DFT results

We ran DFT-r2SCAN on L12 titanium trialuminide and found that its distance between the nearest titanium and aluminum atoms is 2.80 Å.

When CaCu9Cd2 in P4/mbm is calculated with DFT-r2SCAN, the imaginary part of the interband dielectric function at 0.5 eV is 113, the imaginary part of the interband dielectric function at 0.75 eV is 70, the imaginary part of the interband dielectric function at 1 eV is 38, the imaginary part of the interband dielectric function at 1.25 eV is 23, the imaginary part of the interband dielectric function at 1.5 eV is 14 and the imaginary part of the interband dielectric function at 2 eV is 8.1.

We ran HSEsol on Zn4SnP2S3 in I-4m2 and found that its calculated minimum direct band gap is 2.16 eV, its calculated E_gap with SO coupling is 2.14 eV and its density is 4.36 g/cm³.

When Cr8Co in I4/mmm (+2.4% uniaxial strain along [100]) is calculated with DFT-PBEsol, the net spin moment is 0.26 μB per atom.

When a (110)-oriented MgLaCuZn surface in F-43m (film thickness 9.7 Å) is calculated with DFT-PBEsol, the N(E) within ~0.2 eV of EF is 0.597 states/eV per atom.

When Sr2MnAs2 in Cmc2_1 is calculated with r²SCAN with spin–orbit coupling, the anisotropy constant K is 0.048 MJ/m³ and the anisotropy energy E_ani is 0.041 meV per magnetic atom.

When PbHgS2 in Amm2 is calculated with r²SCAN+rVV10, the N(E) within ~0.2 eV of EF is 0.347 states/eV per atom and the Fermi-surface average of vF is 3.430 10⁵ m/s.

When cubic NbC(100) on tetragonal CuGaS2(101) is calculated with r²SCAN+rVV10, the shortest nearest-neighbour distance across the interface is 1.92 Å and the potential step due to the interface dipole is -0.566 eV.

When TiVRhIn in F-43m is calculated with DFT-r2SCAN, the energy above the ground-state hull is 0.0 meV per atom, the cohesive energy (E_coh) is 4.82 eV per atom and the density is 8.20 g/cm³.

We ran DFT-r2SCAN on SrNi6Zn6 in Immm and found that its L* is 81, its CIELAB a* (+ red, − green) is 1, its yellowness (b*) is 8 and its C* is 8.

When a C–Ge defect pair (CO–GeIn) in bixbyite diindium trioxide in Ia-3 is calculated with PBE0 (remark: the host may rearrange around C_O–Ge_In(+7); C_O–Ge_In(+7) may not be converged; C_O(+6) may not be converged), the binding energy Eb ((C_O-Ge_In)••••••• formed from C_O•••••• + Ge_In•, energy released on pairing) is -1.33 eV.

When scheelite-type hafnium germanate is calculated with DFT-HSE06, the high-frequency dielectric constant is 4.12, the refractive index is 2.03, the Δn is 0.053, the reflectivity below the band gap is 0.116 and the electronic part of the polarisability (αel) is 7.55 Å³ per formula unit.

When CsRbKBi in F-43m is calculated with DFT-HSE06, the calculated band gap is 1.05 eV.

We ran DFT-r2SCAN on a (010)-oriented Ir3Si5 surface in P2_1/c (top layer a half layer of Ir2Si2, then Si, 2 Ir, Si, Si, 2 Si, 2 Ir, Si, Si, Ir, 2 Si, 2 Si, Ir, Si, Si, 2 Ir, 2 Si, Si, Si, 2 Ir, Si, Ir2Si2 and Si) and found that its isotropic surface stress f (tensile positive) is 0.8 N/m.

When Ti2TaSb in Ama2 is calculated with DFT-r2SCAN, the N(EF) is 0.84 per eV per atom.

When C8H20Cu2I2N4S4 in P-1 (+0.75% biaxial strain in the (010) plane) is calculated with rVV10 (remark: doubtful: the cell isn't fully relaxed), the calculated band gap is 1.92 eV.

We ran DFT-r2SCAN on the (100) surface of GdCoGa5 in P4/mmm and found that its surface energy per unit area is 1.30 J/m².

When SbOBr (antimonyl bromide) in P4/nmm ((001) biaxial strain, ε = +4.5%) is calculated with OFR2, the effective mass of electrons is 0.34 m_0.

We ran DFT-r2SCAN on Ba2Pd4BiAs3 in P-4m2 and found that its electron occupation of the 6p subshell per bismuth atom is 3.4, its occupied Bi 6p band center relative to the Fermi level is -3.25 eV, its electron occupation of the 4s subshell per arsenic atom is 1.7, its occupied As 4s band center relative to the Fermi level is -11.02 eV, its electron occupation of the 4p subshell per arsenic atom is 3.9 and its occupied As 4p band center relative to the Fermi level is -3.18 eV.

When Pb2Ti4O9F2 (C2/m) is measured, a = 14.63, b = 3.83 Å (powder, synchrotron X-ray Rietveld refinement, on the paper's own axes). We ran DFT-r2SCAN on Pb2Ti4O9F2 in C2/m ((010) biaxial strain, ε = -1%) and found that its a is 14.62 Å, its lattice constant b is 3.852 Å, its c-axis length is 10.17 Å, its density is 6.248 g/cm³, its mean nearest-neighbor separation is 1.985 Å and its distance from oxygen to the closest atom in its first coordination shell is 1.769 Å.

We ran DFT-r2SCAN on ZrAgZnIn in Pmmm and found that its elastic stiffness constant C11 is 124 GPa, its elastic stiffness constant C12 is 94.3 GPa, its elastic stiffness constant C13 is 97.1 GPa, its elastic stiffness constant C22 is 127 GPa, its elastic stiffness constant C23 is 64.9 GPa and its elastic stiffness constant C33 is 145 GPa.

We ran DFT-r2SCAN on TiAs (titanium monoarsenide) in P6_3/mmc and found that its R(450 nm) is 44 %, its R(550 nm) is 45 %, its R(633 nm) is 48 % and its R(650 nm) is 48 %.

We ran DFT-HSE06 on a (100)-oriented Ti4FeNi surface in Cmmm (film thickness 8.4 Å) and found that its calculated band gap is 0.00 eV.

When CdZnTiSe4 in I-4 is calculated with DFT-r2SCAN, the formation energy is -0.89 eV per atom.